Calculated properties

## Hg2Ru2O7 in Fd-3m
DFT-r2SCAN results
computed band gap E_g: 0.08 eV

## La3ScSe6 in R-3
DD-RSH-CAM with spin-orbit coupling results
computed band gap E_g: 3.29 eV

## K2Ba2BiSb in P-4m2, -2.25% biaxial strain in (100), no Poisson relaxation
DSH results
computed band gap E_g: 1.95 eV

## Tl2BiNpS4 in P2/m
DFT-HSE06 results
computed band gap E_g: 0.84 eV

## Mg3MnS4 in P-43m
DFT-HSE06 results
computed band gap E_g: 3.95 eV

## LiNCO in R-3
HSE06+D3(BJ) results
computed band gap E_g: 6.51 eV

## Ga4AlP3As2 in R3m, (11-20) slab, 5.9 Å slab
HISS+SOC results
computed band gap E_g: 1.24 eV

## C12H32S2Si4 in P-1
DFT-HSE06 results
computed band gap E_g: 4.95 eV

## SiCN2 in Pmn21
DD-PBE0 results
computed band gap E_g: 2.88 eV

## BaNdMn2O6 in P4/mmm
DFT-HSE06 results
remark: 4f levels left out
computed band gap E_g: 0.00 eV

## MgPbSe2 in R3m
DFT-HSE06 results
computed band gap E_g: 1.05 eV

## NaLiBe2F6 in C2/c
DFT-HSE06 results
computed band gap E_g: 9.98 eV

## Sc6Rh5Sn in Immm
DFT-r2SCAN results
computed band gap E_g: 0.00 eV

## K2PbCr2O8 in R-3m
DFT-HSE06 results
computed band gap E_g: 3.63 eV

## Ni4Pd3Pt2 in C2/m
DFT-HSE06 results
computed band gap E_g: 0.00 eV

## Cs3Sm3NpS8 in R-3m
r²SCAN+rVV10 results
remark: 4f levels left out
computed band gap E_g: 1.47 eV

## barium tetragermanate-type BaSi4O9 in P321
DFT-HSE06 results
computed band gap E_g: 6.46 eV

## chalcopyrite AgInTe2, at a pressure of 4 GPa
HSE12 results
computed band gap E_g: 1.46 eV
experiment: AgInTe2 (chalcopyrite, I-42d) at ambient pressure: band gap 0.95 eV

## HgN6 in P21/c, -0.75% biaxial strain parallel to (100)
HSE06+D3(BJ) results
computed band gap E_g: 3.68 eV

## CsTlHgS2 in P2/c
DFT-HSE06 results
computed band gap E_g: 2.00 eV

## YCoCuSi2 in I-4m2
DFT-r2SCAN results
computed band gap E_g: 0.00 eV

## Ga6P2AsSb3 in P3m1
TASK results
computed band gap E_g: 0.00 eV

## Eu(BF4)2 in C2/m
DFT-r2SCAN results
computed band gap E_g: 2.22 eV

## Sr2MgRhO6 in I4/m
DFT-HSE06 results
computed band gap E_g: 1.01 eV

## Ag2HgSiTe2Se2 in Fmm2
GW (G₀W₀@HSE06) results
computed band gap E_g: 0.91 eV

## RbTaF6 in Fm-3m, under uniaxial strain of +3% in the [111] direction, other dimensions fixed
vdW-DF-C09 results
computed band gap E_g: 6.56 eV

## Ba2CuTeO6 in C2/m, r2SCAN-optimized structure
r²SCAN0 results
computed band gap E_g: 4.90 eV

## CaCu2SnS4 in P3121
DFT-HSE06 results
computed band gap E_g: 1.79 eV

## ZrSnBr8 in P2
optB88-vdW results
computed band gap E_g: 1.13 eV

## BaRh in Cmcm
DFT-r2SCAN results
computed band gap E_g: 0.00 eV

## Bi4Ti3O12 in Aea2
DFT-HSE06 results
computed band gap E_g: 3.87 eV
experiment: band gap 3.33 eV (orthorhombic layered perovskite (Aurivillius), powder, UV-vis diffuse reflectance spectroscopy)

## NaScW2O8 in P-3m1, cell parameters taken from NaAlW2O8
DFT-HSE06 results
computed band gap E_g: 5.79 eV